Simulation summary

With r²SCAN+U, harmonic, we obtain for YVO4 [I41/amd] (element: V) a high-to-low edge ratio of the lowest vibrational band gap in r2SCAN with a Hubbard U correction (1 if no gap exists) of 1.51, a r2SCAN+U ZPE of 72.6 meV atom⁻¹, a vibrational entropy at 298 K (r2SCAN+U) of 115.2 J/(mol K), an average vibrational frequency of V atoms (r2SCAN+U) of 431 cm-1, a mean force constant of the vanadium sublattice at the r²SCAN+U level of 819 N/m and an RMS displacement of V along one axis at 0 K (r2SCAN+U) of 0.0367 Å.
Calculations on Fe$_{2}$O$_{3}$ (ferric oxide) [C2/m] (element: Fe) with harmonic phonons (r²SCAN+U, with PBEsol+U's Born charges) yield a high-to-low edge ratio of the lowest vibrational band gap in r2SCAN with a Hubbard U correction (1 if no gap exists) of 1.04, a r2SCAN+U ZPE of 68.1 meV atom⁻¹, a vibrational entropy at 298 K (r2SCAN+U) of 89.0 J/(mol K), a phonon heat capacity at 298 K in the harmonic approximation (r2SCAN+U) of 94.5 J/(mol K), an average vibrational frequency of Fe atoms (r2SCAN+U) of 256 cm-1 and a mean force constant of the iron sublattice at the r²SCAN+U level of 280 N/m. In experiments on Fe2O3 (haematite, R-3c), the heat capacity is 103.85 J/(mol K) (298 K). In experiments on Fe2O3 (hematite, R-3c), the standard entropy is 90 J/(mol K) (298 K).
Calculations on A-site-ordered perovskite calcium copper titanate (CaCu3Ti4O12) (element: Cu) with harmonic phonons (r²SCAN+U, with PBEsol+U's Born charges) yield a high-to-low edge ratio of the lowest vibrational band gap in r2SCAN with a Hubbard U correction (1 if no gap exists) of 1.17, a r2SCAN+U ZPE of 66.9 meV atom⁻¹, a vibrational entropy at 298 K (r2SCAN+U) of 354 J/(mol K), a phonon heat capacity at 298 K in the harmonic approximation (r2SCAN+U) of 382 J/(mol K), an average vibrational frequency of Cu atoms (r2SCAN+U) of 207 cm-1 and a mean force constant of the copper sublattice at the r²SCAN+U level of 203 N/m. Experimentally, CaCu3Ti4O12 (Im-3) has a standard entropy of 368.4 J/(mol K) (polycrystal, 298.15 K, low-temperature adiabatic and relaxation calorimetry).
With harmonic phonons (r²SCAN+U, with PBEsol+U's Born charges), we obtain for V$_{3}$BaO$_{8}$ [P2$_{1}$/m] a high-to-low edge ratio of the lowest vibrational band gap in r2SCAN with a Hubbard U correction (1 if no gap exists) of 1.04, a r2SCAN+U ZPE of 71.4 meV atom⁻¹, a vibrational entropy at 298 K (r2SCAN+U) of 258 J/(mol K) and a phonon heat capacity at 298 K in the harmonic approximation (r2SCAN+U) of 222 J/(mol K).
Calculations on Li2TiO3 [Imm2] with r²SCAN+U, harmonic yield a high-to-low edge ratio of the lowest vibrational band gap in r2SCAN with a Hubbard U correction (1 if no gap exists) of 1, a r2SCAN+U ZPE of 74.0 meV atom⁻¹, a vibrational entropy at 298 K (r2SCAN+U) of 87.6 J/(mol K) and a harmonic volumetric heat capacity at 298 K (r2SCAN+U) of 3.53 MJ/(m³·K). Measurements on Li2TiO3 (C2/c) find a standard entropy of 91.74 J/(mol K) (298.15 K, National Bureau of Standards selected value).
With r²SCAN+U, harmonic, we obtain for NiBi$_{2}$O$_{6}$ [P4$_{2}$/mnm] a high-to-low edge ratio of the lowest vibrational band gap in r2SCAN with a Hubbard U correction (1 if no gap exists) of 1.32, a r2SCAN+U ZPE of 61.2 meV atom⁻¹ and a vibrational entropy at 298 K (r2SCAN+U) of 191.7 J/(mol K).
Calculations on KV3O7 [Pmmn] with harmonic phonons (r²SCAN+U, with PBEsol+U's Born charges) yield a high-to-low edge ratio of the lowest vibrational band gap in r2SCAN with a Hubbard U correction (1 if no gap exists) of 1.03, a r2SCAN+U ZPE of 72.4 meV atom⁻¹, a vibrational entropy at 298 K (r2SCAN+U) of 227 J/(mol K) and a phonon heat capacity at 298 K in the harmonic approximation (r2SCAN+U) of 202 J/(mol K).
Calculations on NiPr$_{2}$BaO$_{5}$ [Immm] (element: Ba) with harmonic phonons (r²SCAN+U, with PBEsol+U's Born charges) yield a high-to-low edge ratio of the lowest vibrational band gap in r2SCAN with a Hubbard U correction (1 if no gap exists) of 1.21, a r2SCAN+U ZPE of 48.6 meV atom⁻¹, a vibrational entropy at 298 K (r2SCAN+U) of 238.5 J/(mol K), a phonon heat capacity at 298 K in the harmonic approximation (r2SCAN+U) of 191.7 J/(mol K), an average vibrational frequency of Ba atoms (r2SCAN+U) of 78 cm-1 and a mean force constant of the barium sublattice at the r²SCAN+U level of 65 N/m.
With r²SCAN+U, harmonic, we obtain for tetragonal spinel copper chromite (CuCr2O4) a high-to-low edge ratio of the lowest vibrational band gap in r2SCAN with a Hubbard U correction (1 if no gap exists) of 1, a r2SCAN+U ZPE of 72.9 meV atom⁻¹ and a vibrational entropy at 298 K (r2SCAN+U) of 114.8 J/(mol K). As measured, it has a standard entropy of 129.8 J/(mol K) (298 K).
With harmonic phonons (r²SCAN+U, with PBEsol+U's Born charges), we obtain for NiAsO3 [P-31m] a high-to-low edge ratio of the lowest vibrational band gap in r2SCAN with a Hubbard U correction (1 if no gap exists) of 1.51, a r2SCAN+U ZPE of 71.3 meV atom⁻¹, a vibrational entropy at 298 K (r2SCAN+U) of 91.0 J/(mol K) and a phonon heat capacity at 298 K in the harmonic approximation (r2SCAN+U) of 92.5 J/(mol K).
Calculations on FeWO$_{4}$ (iron tungstate) [P$\bar{1}$] (element: O) with harmonic phonons (r²SCAN+U, with PBEsol+U's Born charges) yield a high-to-low edge ratio of the lowest vibrational band gap in r2SCAN with a Hubbard U correction (1 if no gap exists) of 1.01, a r2SCAN+U ZPE of 70.5 meV atom⁻¹, a vibrational entropy at 298 K (r2SCAN+U) of 114.0 J/(mol K), a phonon heat capacity at 298 K in the harmonic approximation (r2SCAN+U) of 111.6 J/(mol K), an average vibrational frequency of O atoms (r2SCAN+U) of 470 cm-1 and a mean force constant of the oxygen sublattice at the r²SCAN+U level of 253 N/m. As measured, FeWO4 (P2/c) has a heat capacity of 114.37 J/(mol K) (298 K). As measured, FeWO4 (monoclinic, P2/c) has a standard entropy of 132 J/(mol K).
With r²SCAN+U, harmonic, we obtain for WMg$_{3}$O$_{6}$ [R3] a high-to-low edge ratio of the lowest vibrational band gap in r2SCAN with a Hubbard U correction (1 if no gap exists) of 1.19, a r2SCAN+U ZPE of 74.0 meV atom⁻¹, a vibrational entropy at 298 K (r2SCAN+U) of 159 J/(mol K) and a harmonic volumetric heat capacity at 298 K (r2SCAN+U) of 2.88 MJ/(m³·K).
With r²SCAN+U, harmonic, we obtain for BeAl2TiO6 [Pnma] a high-to-low edge ratio of the lowest vibrational band gap in r2SCAN with a Hubbard U correction (1 if no gap exists) of 1, a r2SCAN+U ZPE of 92.7 meV atom⁻¹ and a vibrational entropy at 298 K (r2SCAN+U) of 109 J/(mol K).
Calculations on Be$_{4}$CuO$_{5}$ [Imma] with harmonic phonons (r²SCAN+U, with PBEsol+U's Born charges) yield a high-to-low edge ratio of the lowest vibrational band gap in r2SCAN with a Hubbard U correction (1 if no gap exists) of 1, a r2SCAN+U ZPE of 105.3 meV atom⁻¹, a vibrational entropy at 298 K (r2SCAN+U) of 92 J/(mol K) and a phonon heat capacity at 298 K in the harmonic approximation (r2SCAN+U) of 140 J/(mol K).
Calculations on Cu$_{2}$CaO$_{2}$ [Pnma] (element: Ca) with r²SCAN+U, harmonic yield a high-to-low edge ratio of the lowest vibrational band gap in r2SCAN with a Hubbard U correction (1 if no gap exists) of 1.22, a r2SCAN+U ZPE of 50.5 meV atom⁻¹, a vibrational entropy at 298 K (r2SCAN+U) of 136.0 J/(mol K), an average vibrational frequency of Ca atoms (r2SCAN+U) of 215 cm-1, a mean force constant of the calcium sublattice at the r²SCAN+U level of 132 N/m and an RMS displacement of Ca along one axis at 0 K (r2SCAN+U) of 0.0506 Å.
With harmonic phonons (r²SCAN+U, with PBEsol+U's Born charges), we obtain for GaCrO3 [C2/c] (element: Ga) a high-to-low edge ratio of the lowest vibrational band gap in r2SCAN with a Hubbard U correction (1 if no gap exists) of 1, a r2SCAN+U ZPE of 77.0 meV atom⁻¹, a vibrational entropy at 298 K (r2SCAN+U) of 77.0 J/(mol K), a phonon heat capacity at 298 K in the harmonic approximation (r2SCAN+U) of 88.5 J/(mol K), an average vibrational frequency of Ga atoms (r2SCAN+U) of 253 cm-1 and a mean force constant of the gallium sublattice at the r²SCAN+U level of 361 N/m.
With harmonic phonons (r²SCAN+U, with PBEsol's Born charges), we obtain for Gd3CuO6 [P-1] a high-to-low edge ratio of the lowest vibrational band gap in r2SCAN with a Hubbard U correction (1 if no gap exists) of 1.02, a r2SCAN+U ZPE of 58.1 meV atom⁻¹, a vibrational entropy at 298 K (r2SCAN+U) of 221 J/(mol K), a phonon heat capacity at 298 K in the harmonic approximation (r2SCAN+U) of 201 J/(mol K) and a harmonic volumetric heat capacity at 298 K (r2SCAN+U) of 2.50 MJ/(m³·K).
Calculations on NiMgP$_{2}$O$_{7}$ [C2] with harmonic phonons (r²SCAN+U, with PBEsol+U's Born charges) yield a high-to-low edge ratio of the lowest vibrational band gap in r2SCAN with a Hubbard U correction (1 if no gap exists) of 1.04, a r2SCAN+U ZPE of 93.2 meV atom⁻¹, a vibrational entropy at 298 K (r2SCAN+U) of 172 J/(mol K) and a phonon heat capacity at 298 K in the harmonic approximation (r2SCAN+U) of 177 J/(mol K).
With harmonic phonons (r²SCAN+U, with PBEsol+U's Born charges), we obtain for Mo$_{2}$Ni$_{3}$O$_{6}$ [C2/m] a high-to-low edge ratio of the lowest vibrational band gap in r2SCAN with a Hubbard U correction (1 if no gap exists) of 1.2, a r2SCAN+U ZPE of 62.6 meV atom⁻¹, a vibrational entropy at 298 K (r2SCAN+U) of 206 J/(mol K), a phonon heat capacity at 298 K in the harmonic approximation (r2SCAN+U) of 217 J/(mol K) and a harmonic volumetric heat capacity at 298 K (r2SCAN+U) of 3.06 MJ/(m³·K).
Calculations on CoBe$_{2}$CuO$_{4}$ [P$\bar{3}$m1] with r²SCAN+U, harmonic yield a high-to-low edge ratio of the lowest vibrational band gap in r2SCAN with a Hubbard U correction (1 if no gap exists) of 1, a r2SCAN+U ZPE of 94.8 meV atom⁻¹ and a vibrational entropy at 298 K (r2SCAN+U) of 93.6 J/(mol K).
Calculations on CrCu$_{6}$O$_{8}$ [Fm$\bar{3}$m] (element: Cr) with harmonic phonons (r²SCAN+U, with PBEsol+U's Born charges) yield a high-to-low edge ratio of the lowest vibrational band gap in r2SCAN with a Hubbard U correction (1 if no gap exists) of 1.01, a r2SCAN+U ZPE of 67.9 meV atom⁻¹, a vibrational entropy at 298 K (r2SCAN+U) of 278 J/(mol K), a phonon heat capacity at 298 K in the harmonic approximation (r2SCAN+U) of 284 J/(mol K), an average vibrational frequency of Cr atoms (r2SCAN+U) of 257 cm-1 and a mean force constant of the chromium sublattice at the r²SCAN+U level of 225 N/m.
Calculations on MgCu$_{2}$O$_{4}$ [I4$_{1}$/a] (element: Mg) with r²SCAN+U, harmonic yield a high-to-low edge ratio of the lowest vibrational band gap in r2SCAN with a Hubbard U correction (1 if no gap exists) of 1.08, a r2SCAN+U ZPE of 71.2 meV atom⁻¹, a vibrational entropy at 298 K (r2SCAN+U) of 119.7 J/(mol K), an average vibrational frequency of Mg atoms (r2SCAN+U) of 228 cm-1, a mean force constant of the magnesium sublattice at the r²SCAN+U level of 82 N/m and an RMS displacement of Mg along one axis at 0 K (r2SCAN+U) of 0.0585 Å.
With r²SCAN+U, harmonic, we obtain for CrCaBa$_{2}$O$_{6}$ [Fm$\bar{3}$m] a high-to-low edge ratio of the lowest vibrational band gap in r2SCAN with a Hubbard U correction (1 if no gap exists) of 1.12, a r2SCAN+U ZPE of 53.9 meV atom⁻¹ and a vibrational entropy at 298 K (r2SCAN+U) of 250 J/(mol K).
Calculations on Fe$_{3}$Ge$_{2}$O$_{8}$ [C2/m] with harmonic phonons (r²SCAN+U, with PBEsol+U's Born charges) yield a high-to-low edge ratio of the lowest vibrational band gap in r2SCAN with a Hubbard U correction (1 if no gap exists) of 1.13, a r2SCAN+U ZPE of 71.2 meV atom⁻¹, a vibrational entropy at 298 K (r2SCAN+U) of 242 J/(mol K) and a phonon heat capacity at 298 K in the harmonic approximation (r2SCAN+U) of 240 J/(mol K).